{"compound": "BaGe4O9 (barium tetragermanate)", "space_group": "P321, No. 150", "method": "r2SCAN", "remark": "signs depend on the cell's orientation", "clamped-ion electro-optic coefficient r11 [pm/V]": 0.11, "clamped-ion electro-optic coefficient r41 [pm/V]": 0.00}
{"compound": "alpha-gallium sesquioxide", "method": "r2SCAN", "ε∞": 4.01, "ionic dielectric constant": 10.1, "n": 2.00, "refractive index anisotropy (Δn)": 0.029, "below-gap reflectance": 0.111, "αe [Å³ per formula unit]": 5.76, "lab value": "electronic permittivity = 3.69 (α, corundum); Ga2O3 (R-3c): refractive index = 2.01 (film, 269 nm, at 633 nm, spectroscopic ellipsometry)"}
{"compound": "InHgSbSe", "space_group": "R3m, No. 160", "method": "r2SCAN", "remark": "doubtful: differences from other cells or methods may come from unequal k-meshes, smearings or other settings", "average linear thermal expansion coefficient at 300 K [ppm/°C]": 10.40, "α⊥c(300 K) [ppm/°C]": 12.50, "linear thermal expansion coefficient parallel to the c axis at 300 K [ppm/°C]": 6.208, "mode-averaged Grüneisen parameter at T = 300 K": 1.022}
{"compound": "Pb3Y5", "space_group": "P63/mcm, No. 193", "method": "r2SCAN", "cell volume per atom [A^3/atom]": 29.5}
{"compound": "Pd2CuMg", "space_group": "P4/mmm, No. 123", "system": "on the lattice of MgPtPd2", "method": "PBEsol", "lowest zone-centre optic mode frequency (negative when imaginary) [cm-1]": 117.6}
{"compound": "Bi2Ni2Pr", "space_group": "P4/nmm, No. 129", "method": "r2SCAN+rVV10", "mass density [g/cm^3]": 10.47, "DOS at the Fermi level [per eV per atom]": 0.42}
{"compound": "Ga3Ho", "space_group": "Pm-3m, No. 221", "method": "r2SCAN", "electric field gradient Vzz at Ho [×10²¹ V/m²]": 0.00, "electric field gradient Vzz at Ga [×10²¹ V/m²]": 7.43, "asymmetry parameter of the electric field gradient at Ga": 0.00, "Ga quadrupolar coupling magnitude [MHz]": 30.7, "highest ν_NQR(Ga) [MHz]": 15.4}
{"compound": "VAmSr2O6", "space_group": "Fm-3m, No. 225", "method": "r2SCAN", "volume magnetization μ0M [T]": 0.51, "spin polarisation at the Fermi level [%]": 100}
{"compound": "ReBa2RbO6", "space_group": "P21/c, No. 14", "method": "r2SCAN", "energy above the ground-state hull [meV per atom]": 7, "energy of cohesion [eV per atom]": 5.37, "mass density [g/cm^3]": 6.21, "formation energy per atom including spin-orbit coupling [eV per atom]": -2.427}
{"compound": "Ga6Mg2Sr", "space_group": "Immm, No. 71", "method": "r2SCAN", "⟨q_Bader⟩(Sr) [e]": 1.38, "⟨q_Bader⟩(Mg) [e]": 1.57, "⟨q_Bader⟩(Ga) [e]": -0.75}
{"compound": "zincblende cadmium(II) selenide", "method": "PBEsol", "cell volume per atom [A^3/atom]": 28.2, "lab value": "CdSe (P63mc): volume = 28.05 Å³/atom (diffraction)"}
{"compound": "NbMgBa2O6", "space_group": "Fm-3m, No. 225", "method": "r2SCAN", "bare conduction-electron plasma energy Ep [eV]": 1.81, "lowest bulk plasmon energy [eV]": 1.19, "above-plasmon transparency window width [eV]": 3.25, "solar absorptance of an opaque sample [%]": 82, "visible light transmission (VLT) through a 10 nm film [%]": 97, "average interband ε₂ between 800 and 2500 nm": 2.0}
{"compound": "Ga2Te3 (gallium sesquitelluride)", "space_group": "Imm2, No. 44", "system": "holes", "method": "HSE06 with spin–orbit coupling", "thermoelectric power at 600 K and a carrier density of 1e+18 cm⁻³ [uV/K]": 596, "thermoelectric power at 600 K and a carrier density of 1e+19 cm⁻³ [uV/K]": 398, "thermoelectric power at 600 K and a carrier density of 1e+20 cm⁻³ [uV/K]": 204, "thermoelectric power at 600 K and a carrier density of 1e+21 cm⁻³ [uV/K]": 45}
{"compound": "MgGaAl", "space_group": "I4mm", "method": "rev-vdW-DF2", "formation energy from the elements [eV per atom]": -0.03}
{"compound": "C35H38O5", "space_group": "P1, No. 1", "method": "r2SCAN+rVV10 shifted to the HSE06 gap", "direct absorption edge (α = 1 μm⁻¹) [eV]": 5.07, "calculated absorption threshold measured from the band-gap energy [eV]": 0.05, "direct absorption edge (α = 10 μm⁻¹) [eV]": 5.44, "α at 589 nm (direct transitions only) [per μm]": 0.00, "ideal solar cell efficiency for a 0.5 μm thick absorber with direct absorption only [%]": 0.0}
{"compound": "K5CuSb2", "space_group": "R-3m", "method": "r2SCAN with spin–orbit coupling", "remark": "The undoped crystal's own electrons and holes change the coefficient by 10 μV/K or more up to 10¹⁸ per cm³ at 900 K, and the second set's often at heavier doping and lower temperature too. Those values hang on the gap, and on giving electrons and holes the same relaxation time. r2SCAN usually makes a gap too narrow. HSE06 gives these bands a gap of 1.34 eV", "equilibrium electron-hole pair density of the undoped crystal at 900 K [per cm³]": 4.9e+16}
{"compound": "γ-copper monoiodide", "space_group": "F-43m, No. 216", "method": "AM05", "cell volume per atom [A^3/atom]": 26.6, "lab value": "volume = 27.74 Å³/atom (diffraction)"}
{"compound": "UBaKS4", "space_group": "I4mm, No. 107", "method": "r2SCAN+rVV10", "formation energy from the elements [eV per atom]": -1.86}
{"compound": "Be5Hf", "space_group": "P6/mmm, No. 191", "method": "r2SCAN with spin–orbit coupling", "remark": "The undoped crystal's own electrons and holes change the coefficient by 10 μV/K or more up to 10²¹ per cm³ at 300 K, up to 10²¹ at 600 K and up to 10²¹ at 900 K, and the second set's often at heavier doping and lower temperature too. Those values hang on the overlap, and on giving electrons and holes the same relaxation time. HSE06 gives these bands no gap", "intrinsic electrical conductivity divided by the relaxation time at 300 K [×10¹⁸ per Ω m s]": 290, "intrinsic electrical conductivity divided by the relaxation time at 600 K [×10¹⁸ per Ω m s]": 290, "intrinsic electrical conductivity divided by the relaxation time at 900 K [×10¹⁸ per Ω m s]": 300}
{"compound": "amorphous Zr84Al16 oxide", "method": "r2SCAN+rVV10", "remark": "a learned potential made the glass; this method failed its lab check; its conductivities tend to be low", "thermal conductivity (Allen-Feldman, 600 K) [W m⁻¹ K⁻¹]": 1.22}
{"compound": "ordered GaSb0.25As0.75", "space_group": "P-43m, No. 215", "system": "Ga-site vanadium", "method": "r2SCAN+rVV10 with HSE06 band edges", "unpaired-electron count n_unp at a net charge of 0": 2}
{"compound": "ErSbO4", "space_group": "P21/c, No. 14", "method": "r2SCAN shifted to the HSE06 gap", "refractive index in the long-wavelength limit": 1.94, "ε∞": 3.75, "index of refraction at 589 nm": 1.97, "long-wavelength birefringence": 0.044, "double refraction for 589 nm light": 0.045, "Abbe number Vd": 41}
{"compound": "CaAlSiN3 (calcium aluminum silicon nitride)", "space_group": "Cc, No. 9", "method": "rVV10", "unit cell dimension a [Å]": 9.926, "b-axis lattice constant [Å]": 5.700, "c [Å]": 5.085, "unit-cell angle β [deg]": 90.11}
{"compound": "ordered AgInTe1.5S0.5", "space_group": "C2, No. 5", "method": "r2SCAN+rVV10", "modulus of rigidity [GPa]": 14, "elastic modulus (E) [GPa]": 37}
{"compound": "PtLaSi2", "space_group": "Cmcm, No. 63", "method": "r2SCAN", "room-temperature resistivity [μΩ-cm]": 19.0}
{"compound": "ZnHg5Se5Te", "space_group": "Pmm2, No. 25", "method": "SevenNet-l3i5 (machine-learned potential)", "cell volume per atom [A^3/atom]": 30.6}
{"compound": "MoV2Se6", "space_group": "C2/m, No. 12", "method": "r2SCAN with spin–orbit coupling", "orbital contribution to the V magnetic moment with spins oriented along [0.68 0 1] [μ_B]": -0.008, "orbital moment μL of V for b-axis magnetisation [μ_B]": -0.008}
{"compound": "ordered In0.875Al0.125P", "space_group": "F-43m, No. 216", "system": "holes", "method": "r2SCAN with spin–orbit coupling", "thermoelectric power at 900 K and a carrier density of 1e+18 cm⁻³ [uV/K]": 696, "thermoelectric power at 900 K and a carrier density of 1e+19 cm⁻³ [uV/K]": 499, "thermoelectric power at 900 K and a carrier density of 1e+20 cm⁻³ [uV/K]": 303, "thermoelectric power at 900 K and a carrier density of 1e+21 cm⁻³ [uV/K]": 122}
{"compound": "Sr2SiF8", "space_group": "C2/m, No. 12", "system": "+1% uniaxial strain along [001]", "method": "SevenNet-l3i5 (machine-learned potential)", "strain energy per atom [meV per atom]": 0.459, "σ_uniaxial (tensile > 0) [GPa]": 0.984}
{"compound": "ZrP2O6F2", "space_group": "P-3m1, No. 164", "system": "two-dimensional crystal, 2 layers", "method": "r2SCAN+D3(BJ)-ATM", "cleaving energy [J m-2]": 0.24}
{"compound": "RhNi2Ti3", "space_group": "P2/m, No. 10", "method": "r2SCAN", "L* (CIELAB colour)": 74, "a*": 5, "yellowness (b*)": -3, "colour coordinate C* (CIELAB)": 6}
{"compound": "GaNiCo2", "space_group": "Cmcm, No. 63", "method": "r2SCAN", "resistivity × MFP, worst axis [×10⁻¹⁶ Ω m²]": 27.2}